First-principles data

[PBEsol] NbRu (space group R3̄m): lattice constant a = 2.840 Å, lattice constant c = 13.26 Å, density = 10.44 g/cm³, mean distance to the nearest neighbour = 2.751 Å
[r2SCAN] CuTiSbTe₂ (space group P3̄m1): density = 6.29 g/cm³, energy above competing phases = 106 meV/atom, cohesive energy = 3.52 eV/atom, states at Fermi level = 0.51 per eV per atom
[r2SCAN] MgNbVB₆ (space group P6̄m2): density = 4.93 g/cm³, cohesive energy = 6.13 eV/atom, states at Fermi level = 0.22 per eV per atom
[r2SCAN+U] NaMnAsPO₇ (space group P1), element: Na: mean binding energy of the Na = 4.33 eV per atom, mean voltage for removing all the Na = 4.33 V, swelling with the Na, against the emptied crystal = 14.8 %, energy above rivals with all the Na removed = 27 meV per atom, mean voltage of taking out all its Na = 4.33 V
[r2SCAN+rVV10, averaged at 300 K] CsHgScI₆ (space group R3): mean hole mass = 2.14 mₑ
[PET-OMat-S (machine-learned potential)] marcasite-type ruthenium diarsenide, -2.25% biaxial strain in the (100) plane: mean lattice thermal conductivity at 300 K = 32.38 W/(m K), mean lattice thermal conductivity at 300 K with a single isotope of each element = 34.34 W/(m K); vs experiment: unstrained RuAs2 (Pnnm): thermal conductivity 16 W/(m K) (polycrystal, 295 K, laser flash)
[PBE0@PBE] zinc-blende ZnS, +0.8% biaxial strain in the (001) plane: theoretical band gap = 4.10 eV; vs experiment: unstrained ZnS (cubic, F-43m): band gap 3.8 eV (single crystal)
[PBEsol] ZnSiN2 (space group P3m1): hole mass (harmonic mean over directions) = 0.619 m_e, shear modulus (Hill average) = 94.31 GPa, Young's modulus (Hill average) = 241.6 GPa, elastic constant C11 = 319.3 GPa, elastic constant C12 = 125.3 GPa
[PBE] tantalum diantimonide (space group C2/m): density = 10.21 g/cm³, energy above competing phases = -44 meV/atom, cohesive energy = 4.65 eV/atom, states at Fermi level = 0.13 per eV per atom
[EAM (force field)] TaWMoAl (space group F-43m): shear modulus (Hill average) = 68.24 GPa, Young's modulus (Hill average) = 184.3 GPa, elastic constant C11 = 273.6 GPa, elastic constant C12 = 171.8 GPa, elastic constant C44 = 83.02 GPa, Poisson's ratio (Hill average) = 0.351
[PET-OMAD-S (machine-learned potential)] fluorite-type nickel disilicide, +1.5% shear strain between [001] and [110]: energy relative to the unstrained cell = 0.443 meV/atom, shear stress = 0.756 GPa
[r2SCAN+rVV10] Hg₂UO₄ (space group Cmmm): density = 8.69 g/cm³, energy above competing phases = 66 meV/atom, cohesive energy = 4.62 eV/atom
[PBE] WO3 (space group Pm-3m), -1.5% uniaxial strain along [110]: lowest optical phonon at the zone centre (negative if imaginary) = -293.8 cm⁻¹
[r2SCAN+U] Ba3NiNb2O9 (space group P-3m1): theoretical band gap = 3.35 eV
[r2SCAN] TaGa₃ (space group I4/mmm): volume = 15.6 Å³ per atom; vs experiment: volume 16.05 Å³/atom (diffraction)
[r2SCAN+rVV10] NaCaBiCl6 (space group Imm2): formation energy = -1.91 eV per atom